Simulation summary

## tetragonal Cu2CaGe2 [I4/mmm]
r²SCAN results
rms displacement along one axis at 298 K (Ca): 0.091 Å
rms displacement along one axis at 298 K (Cu): 0.104 Å
rms displacement along one axis at 298 K (Ge): 0.089 Å

## monoclinic WMnMg2O6 [P21/c]
r²SCAN+U results
electron mass (at 10° from [10−1]): 1.7 m_e
electron mass (at 27° from [101]): 1.9 m_e
electron mass (along b): 2.6 m_e

## tetragonal Cu8Mn [I4/mmm], lattice fixed to that of MnPt8
PBEsol results
lowest optical phonon at the zone centre (negative if imaginary): 81.16 cm⁻¹

## rhombohedral RbZn2BO3Br2 [R32]
r²SCAN results
mean Bader charge (Rb): 0.85 e
mean Bader charge (Zn): 1.30 e
mean Bader charge (B): 2.42 e
mean Bader charge (O): -1.49 e
mean Bader charge (Br): -0.70 e

## orthorhombic Ir2V3Nb3 [Pmm2]
r²SCAN results
calculated band gap: 0.00 eV

## monoclinic Ni6Pt2Fe6CoCr [Cm]
PET-OMat-S (machine-learned potential) results
bulk modulus: 169 GPa

## α-gallia [R-3c], carriers: electrons
PBEsol, with the gap widened to HSE06's results
electronic permittivity with the gap widened to HSE06's: 3.9
static permittivity with the gap widened to HSE06's: 14.5

## Sr2Pd4Sn3Ge [P-4m2]
r²SCAN results
mean Bader basin volume (Sr): 19.4 Å³
mean Bader basin volume (Pd): 23.6 Å³
mean Bader basin volume (Sn): 23.7 Å³
mean Bader basin volume (Ge): 21.3 Å³

## tetragonal SnGa2MgN4 [I-42m]
r²SCAN results
vibrational free energy (50 K): 75 meV/atom
vibrational free energy (100 K): 74 meV/atom
vibrational free energy (200 K): 67 meV/atom
vibrational free energy (298 K): 53 meV/atom
vibrational free energy (600 K): -23 meV/atom
vibrational free energy (1000 K): -179 meV/atom

## Ti3C2Al MAX phase
PBEsol results
resistivity at 300 K: 16.2 μΩ cm
measured: resistivity = 35.3 μΩ cm (polycrystal, 300 K)

## BaCa2Pt [Cmcm]
r²SCAN results
absorption of a small sphere in water (400 to 700 nm): 40 μm²/μm³
absorption of a small sphere in water (700 to 1350 nm): 7.8 μm²/μm³

## orthorhombic Al5Zn3Ba2 [Ibam]
r²SCAN results
absorption of a small sphere in water (400 to 700 nm): 14 μm²/μm³
absorption of a small sphere in water (700 to 1350 nm): 6.8 μm²/μm³

## brownmillerite-type In2Sr2O5, N at the O position (N_{O}), Wyckoff position 4b at (0.25, 0.62, 0.39)
r²SCAN with HSE06 band edges results
zero phonon line (electron capture at charge 0): 1.40 eV
relaxation energy (electron capture at charge 0): 0.85 eV
mean phonon energy (electron capture at charge 0): 45 meV
lower bound on the Huang Rhys factor (electron capture at charge 0): 18.9
classical barrier to nonradiative capture (electron capture at charge 0): 0.09 eV

## tetragonal Pd6TaHf [P4/mmm]
PBEsol results
density: 13.58 g/cm³
energy above competing phases: 33 meV/atom
states at Fermi level: 0.35 per eV per atom

## monoclinic Zn2Y2Se5 [Cm]
r²SCAN+rVV10 results
volume: 25.8 Å³ per atom

## tetragonal Sc5Ge2Sb [I4/mcm]
r²SCAN results
sizes of spin moments (with spin-orbit coupling, Sc): 0.23 μB
net spin moment (with spin-orbit coupling): 2.08 μB per formula unit